a calculation of Ce³⁺'s light (PBEsol ΔSCF and a learned potential's force constants) predicts that CaP2O4F4 (C2/c) has a spectral width of each of the two Ce³⁺ luminescence bands at T = 300 K of 201 meV.